DFT results

r2SCAN+U gives Cr1 Ni1 O5 Sr2 (Ima2) a density of 5.21 g/cm³. PBE0 gives N2 O1 Ti2 (Cmc21) (-3% (100) biaxial strain) a calculated band gap of 4.09 eV. r2SCANh predicts that rhombohedral barium titanate has a calculated band gap of 3.75 eV. As measured, BaTiO3 (P4mm) has a band gap of 3.3 eV (n-type). DFT-PBEsol gives W2Al3 (I4/mmm) a bulk modulus of 162 GPa. DFT-r2SCAN predicts that Er2 Pt1 Rh1 (P4/mmm) has a volume of 19.7 Å³/atom. DFT-r2SCAN gives Na2AgI4 (C2/m) a largest atomic moment of 0.21 μB, a magnetisation of 0.00 T and a lead of parallel spins over the best other order of -12 meV per magnetic atom. DFT-PBE predicts that Ag1 Ga2 Ti1 (I-4m2) has a calculated band gap of 0.00 eV. DFT-PBEsol predicts that Hf5ZrN6 (P-6m2) (-3% biaxial strain in the (0001) plane) has a volume of 11.0 Å³/atom. r2SCAN+U predicts that vanadium tetrafluoride (P21/c) has a volume of 12.8 Å³/atom. Measurements on it find a volume of 12.83 Å³/atom (diffraction). r2SCAN+D4 gives 2H-LiNbSe2 a magnetic moment of 0.00 μB/atom. DFT-r2SCAN gives Li7Zn5Ge3 (P-43m) a density of 4.44 g/cm³, a cohesive energy of 2.32 eV/atom and a states at Fermi level of 0.159 per eV per atom. DFT-r2SCAN predicts that low quartz (silica) has a shear modulus of 44.2 GPa and a Young's modulus of 96 GPa. Measurements on it find a shear modulus of 45 GPa (quartz, isotropic polycrystalline average) and a Young's modulus of 76 GPa (quartz, single crystal, whisker, along whisker axis).